formula, source, cell volume V [Å³]
"SiB2Mo5 (I4/mcm, 32 atoms per cell, diffraction)", lab-measured, 398.9
"ZrTl2S3 (P21/m, Z = 2, 293 K, diffraction)", lab-measured, 303.7